{"formula": "Cu3VTe2S2", "sg": "Cmm2", "xc": "r2SCAN meta-GGA", "single-axis rms displacement u_rms (Cu, 0 K) [Å]": 0.049, "single-axis rms displacement u_rms (V, 0 K) [Å]": 0.040, "single-axis rms displacement u_rms (Te, 0 K) [Å]": 0.038, "single-axis rms displacement u_rms (S, 0 K) [Å]": 0.050}
{"formula": "Heusler ErCu2In", "xc": "r2SCAN meta-GGA", "ωp [eV]": 5.23, "r.m.s. Fermi speed [×10⁵ m/s]": 7.43, "product of resistivity and mean free path [×10⁻¹⁶ Ω m²]": 14.1}
{"formula": "Zr3Ir2PdZn3", "sg": "P-62m", "xc": "r2SCAN meta-GGA", "electronic density of states N(EF) with SO coupling [per eV per atom]": 0.57}
{"formula": "KGdGeS4", "sg": "P21", "xc": "r2SCAN+rVV10", "B/G": 1.68, "longitudinal wave speed cL [km/s]": 3.71, "speed of sound (transverse waves) [km/s]": 2.14, "average speed of sound [km/s]": 2.37, "Debye characteristic temperature [K]": 241, "minimum phonon thermal conductivity [W m⁻¹ K⁻¹]": 0.52}
{"formula": "LiAgPb2I6", "sg": "R3", "xc": "DFT (PBEsol)", "electron effective mass [m₀]": 0.77}
{"formula": "ZnC4O4·2H2O", "sg": "C2/c", "xc": "r2SCAN meta-GGA", "r.m.s. amplitude of vibration of zinc parallel to the a axis at 298 K [Å]": 0.125, "rms displacement u_rms of Zn along [010] at T = 298 K [Å]": 0.143, "root-mean-square displacement of zinc along the c axis at 298 K [Å]": 0.111, "r.m.s. amplitude of vibration of hydrogen parallel to the a axis at 298 K [Å]": 0.181, "rms displacement u_rms of H along [010] at T = 298 K [Å]": 0.216, "root-mean-square displacement of hydrogen along the c axis at 298 K [Å]": 0.181}
{"formula": "Ba2P", "sg": "Cmce", "xc": "r2SCAN+rVV10", "energy of exfoliation [meV Å⁻²]": 34.6, "exfoliation energy [meV/atom]": 215, "interlayer binding energy for an energetically more favourable stacking [meV Å⁻²]": 34.8}
{"formula": "eulytine (bismuth orthosilicate)", "xc": "rVV10", "length of lattice vector a [Å]": 10.396, "lab value": "a = 10.278 Å (diffraction)"}
{"formula": "HfTi4N6", "sg": "Cmcm", "xc": "r2SCAN meta-GGA", "unscreened free-carrier plasma energy ħω_p [eV]": 3.17, "unscreened plasma energy (minimum over polarisation directions) [eV]": 1.59, "energy of the lowest-lying plasmon [eV]": 13.24, "solar absorptance αs (opaque) [%]": 59, "luminous transmittance of a 10 nm thick film [%]": 63, "hyperbolic spectral bandwidth Δ(ħω) [eV]": 0.05}
{"formula": "CaCuN", "sg": "P42/mmc", "case": "Cu_i", "xc": "HSE06 hybrid DFT", "(+/0) thermodynamic transition level above the valence band edge [eV]": 1.37, "donor ionization energy (+/0) [eV]": 0.01}
{"formula": "Mn3SbTe3", "sg": "P63/m", "case": "(11-20) surface, ending in Te (out of MnTe) over Mn (out of MnTe), Mn (out of MnTe), Te, Te (out of MnTe) and Mn", "xc": "r2SCAN+rVV10", "workfunction [eV]": 5.06}
{"formula": "a-Mg0.6Al0.4O0.73N0.31/gallium nitride", "xc": "dielectric-dependent PBE0", "remark": "a learned potential made the glass", "theoretical gate dielectric bandgap [eV]": 4.431}
{"formula": "Hf2TiNi2Pd2As4", "sg": "Pm", "xc": "r2SCAN meta-GGA", "volume [Å^3/atom]": 16.4}
{"formula": "ZrVO4", "sg": "C2/m", "xc": "r2SCAN+U", "specific isochoric heat capacity cv at T = 298 K [J/(g K)]": 0.541}
{"formula": "TaIrPd2", "sg": "Amm2", "xc": "r2SCAN meta-GGA", "electronic density of states N(EF) with SO coupling [per eV per atom]": 0.33}
{"formula": "In2TeSe", "sg": "Cm", "case": "sheet, 4 layers", "xc": "rVV10", "electron effective mass [m₀]": 0.25}
{"formula": "Nb4CuGaC2", "sg": "P-6m2", "xc": "r2SCAN meta-GGA", "absolute value of the nuclear quadrupole coupling constant of gallium [MHz]": 58.8, "highest-frequency Ga NQR line [MHz]": 29.4, "Vzz at the C nucleus [×10²¹ V/m²]": -0.01}
{"formula": "LaTcO4Cl", "sg": "C2/m", "xc": "HSE06 hybrid DFT", "largest sphere-integrated Tc moment magnitude [μ_B]": 0.42}
{"formula": "barium tritelluride", "sg": "P-421m", "xc": "Boltzmann equation in r2SCAN+rVV10", "r2SCAN BTE coherent share of κ_lat at 300 K [%]": 10.38, "κL,max/κL,min at 300 K (r2SCAN, BTE)": 1.25, "lowest directional κL at 300 K (r2SCAN, phonon BTE) [W m⁻¹ K⁻¹]": 0.77, "mean ratio of phonon line width to phonon frequency at 300 K (DFT-BTE, r2SCAN) [%]": 2.82, "orientation-averaged phonon thermal conductivity at 300 K from r²SCAN Boltzmann transport calculations [W m⁻¹ K⁻¹]": 0.84}
{"formula": "In2Ga5As5Sb2", "sg": "R3m", "case": "1 GPa", "xc": "optPBE-vdW", "volume [Å^3/atom]": 27.1}
{"formula": "RbH2PO4·H2O", "sg": "P21/c", "xc": "r2SCAN meta-GGA", "average partial charge on rubidium by Bader partitioning [e]": 0.91, "average partial charge on hydrogen by Bader partitioning [e]": 0.64, "average partial charge on phosphorus by Bader partitioning [e]": 3.86, "average partial charge on oxygen by Bader partitioning [e]": -1.46}
{"formula": "orthorhombic zirconium monosilicide (010) on rhombohedral bismuth(0001)", "xc": "r2SCAN+rVV10", "work of separation per unit area [J/m2]": 0.824, "shortest nearest-neighbour distance across the interface [Å]": 2.98, "contact potential difference Φ(ZrSi) − Φ(Bi) [eV]": 0.424}
{"formula": "wurtzite beryllium oxide", "case": "F_O", "xc": "HSE06 hybrid DFT", "remark": "some electrons of F_O(-3) may be the host's own", "metastable (2-/3-) thermodynamic transition level above the valence band edge [eV]": 8.40, "metastable (2-/3-) thermodynamic transition level below the conduction band edge [eV]": 1.18}
{"formula": "C5H8N2", "sg": "P21/c", "xc": "r2SCAN+rVV10", "second-order elastic constant C44 [GPa]": 7.4, "second-order elastic constant C55 [GPa]": 7.6, "second-order elastic constant C66 [GPa]": 6.5, "second-order elastic constant C15 [GPa]": -0.7, "second-order elastic constant C25 [GPa]": -0.8, "second-order elastic constant C35 [GPa]": -4.6}